First-principles data

trigonal SrYInCl6 (P-31c) by r2SCAN+rVV10 → distance to the next valence band 0.31 eV
NaSbBrF3 (R32) by DFT-r2SCAN → volume 21 Å³/atom
zinc-blende indium phosphide (F-43m), substitutional N impurity at the P site adjacent to a vacancy on the In sublattice by DFT-r2SCAN (remark: N_P–v_In can rearrange into a lower defect) → transition level above valence band (-2/-3) 0.65 eV
orthorhombic tridymite (silica) (C2221) by DFT-PBEsol (remark: doubtful) → hole mass (harmonic mean over directions) 2.381 m_e
triclinic TaSbF10 (P-1) by r2SCAN+rVV10 → highest phonon frequency 773 cm-1, highest longitudinal phonon frequency at gamma 773 cm-1, mean phonon frequency 309 cm-1, Debye temperature of the mean phonon frequency 593 K, widest phonon gap 156 cm-1, zero point energy 57.5 meV/atom
orthorhombic Ti3TaC4 (Cmmm) by DFT-r2SCAN → vibrational free energy (50 K) 80 meV/atom, vibrational free energy (100 K) 79 meV/atom, vibrational free energy (200 K) 73 meV/atom, vibrational free energy (298 K) 62 meV/atom, vibrational free energy (1000 K) -153 meV/atom
monoclinic CuGaTeS (Cc), substitutional Si impurity at the Ga site by r2SCAN with HSE06 band edges → emission width at 300 K (hole capture at charge 0) 0.39 eV
TaN (P-62m) by DFT-r2SCAN → interband ε2 (3 eV) 15, interband ε2 (5 eV) 7.5
orthorhombic BaSrZnAs2 (Cmc21) by DFT-PBEsol → lattice constant a 4.377 Å, lattice constant b 16.90 Å, lattice constant c 7.517 Å, density 5.258 g/cm³, mean distance to the nearest neighbour 2.804 Å
L12 CrPt3 by DFT-PBEsol → volume 14 Å³/atom; vs observed: volume 14.52 Å³/atom (diffraction)
Ti3Ag3Ni2 (R-3m) by SevenNet-l3i5 (machine-learned potential) → lowest optical phonon at the zone centre (negative if imaginary) -74.35 cm⁻¹
monoclinic VRe (P21/m) by PET-OMat-S (machine-learned potential) → energy relative to the Imma structure 49.99 meV/atom
monoclinic Ag2PO3F (silver monofluorophosphate) (C2/c) by DFT-HSE06 → calculated band gap 2.7 eV
orthorhombic InGeP (Pmn21) by r2SCAN+rVV10 → calculated least direct gap 0.70 eV
orthorhombic Ca2In5Bi (Pbam) by DFT-r2SCAN → nearest neighbours (Ca–Bi) 3.25 Å, nearest neighbours (In–In) 3.25 Å
rhombohedral LuBi3O6 (R-3), substitutional F impurity at the O site, Wyckoff site 18f, x = 0.02, y = 0.17, z = 0.87 by DFT-HSE06 (remark: further charges may be stable) → transition level above valence band (+1/-1) 2.86 eV, transition level below conduction band (+1/-1) 0.59 eV
rhombohedral K2Sn2O3 by DFT-r2SCAN → energy of formation -1.6 eV/atom
rhombohedral Ba2IrGa (R3m) by r2SCAN+rVV10 → calculated band gap 0.0 eV
orthorhombic YPd4Ge (Pmma) by DFT-r2SCAN → nearest neighbours (Pd–Ge) 2.43 Å, nearest neighbours (Y–Pd) 2.88 Å
rhombohedral Sc2Cd2C (R-3m) by DFT-r2SCAN → resistivity times mean free path along worst axis 19.0 ×10⁻¹⁶ Ω m²
BiZnAlS4 (P4/nnc) by r2SCAN+rVV10 → net moment 0.0 μB/atom
Ca4Mg3 (P6/mmm) by DFT-r2SCAN → interband ε2 (0.5 eV) 80, interband ε2 (0.75 eV) 29, interband ε2 (1 eV) 17, interband ε2 (1.25 eV) 8.8, interband ε2 (1.5 eV) 5.8, interband ε2 (2 eV) 3.0
tetragonal CdHgZn2Te4 (P-4m2) by SevenNet-l3i5 (machine-learned potential) → lowest optical phonon at the zone centre (negative if imaginary) 28.13 cm⁻¹
Ca3AlN3 (P21/c), Ca on Al's site by r2SCAN with HSE06 band edges (remark: further charges may be stable) → unpaired electrons (charge +3) 2, unpaired electrons (charge 0) 1, unpaired electrons (charge -1) 0.00